orthorhombic ZrMoBC (No. 63) by r²SCAN -> atomic volume 11.7 Å3/atom
monoclinic LiPaSeS2 (No. 11) by r2SCAN shifted to the HSE06 gap -> calculated excess of the optical onset over the energy gap 0.22 eV, photon energy at which the direct absorption coefficient reaches 10 μm⁻¹ 2.05 eV, direct absorption coefficient at 589 nm 15 per μm, maximum theoretical PV efficiency for a 0.5-micrometer-thick absorber (direct absorption only) 26.4 %
monoclinic Ca3Ta2O8 (No. 15) by r²SCAN -> elastic modulus c11 140 GPa, elastic modulus c12 90.0 GPa, elastic modulus c13 98.8 GPa, elastic modulus c22 191 GPa, elastic modulus c23 78.2 GPa, elastic modulus c33 134 GPa
cubic C(110) on an orthorhombic BiInO3(010) substrate by r2SCAN+rVV10 -> shortest interatomic distance across the interface 1.39 Å
hexagonal La3NiPt2Zn3 (No. 189) by r²SCAN -> Fermi-level DOS including spin-orbit effects 0.69 per eV per atom, SOC-corrected cohesive energy 4.18 eV per atom
tetragonal Hf4ZrFe5 (No. 123) by HSE -> calculated bandgap 0.00 eV
cubic Cs2TlWF6 (No. 225) by HSE -> calculated minimum direct energy gap 2.92 eV
triclinic ZnP (No. 2), 300 K by r²SCAN -> phonon thermal conductivity along the a axis 7.7 W/(m K), lattice contribution to the b-axis thermal conductivity 9.3 W/(m K), κ_L,c 3.5 W/(m K)
K2NiF4-type Sr2MnO4 by r2SCAN+U -> wavenumber shift per unit pressure of the highest-lying mode 5.2 cm-1/GPa, Grüneisen parameter of the highest-frequency mode 1.35, lowest mode gamma of vibrations at 50 cm-1 or higher 1.17, K_0 138 GPa; vs expt.: bulk modulus = 129 GPa (layered perovskite, quoted from earlier high-pressure experiment)
Ca2Rh4Ga3Sn (P-4m2) by r²SCAN -> volume-normalized absorption cross section of a small nanosphere in water (400–700 nm) 23 μm²/μm³, volume-normalized absorption cross section of a small nanosphere in water (700–1350 nm) 5.4 μm²/μm³
orthorhombic CdSc2O4 (No. 62) by an independent-particle absorption spectrum (r2SCAN, shifted to HSE06's gap) (remark: by direct transitions alone, 0.16 eV above the indirect gap) -> optical absorption edge taken at α = 1 μm⁻¹ 4.92 eV
orthorhombic Sr3IrIn (No. 59) by r²SCAN -> ρλ product along the least favorable axis 54.4 ×10⁻¹⁶ Ω m²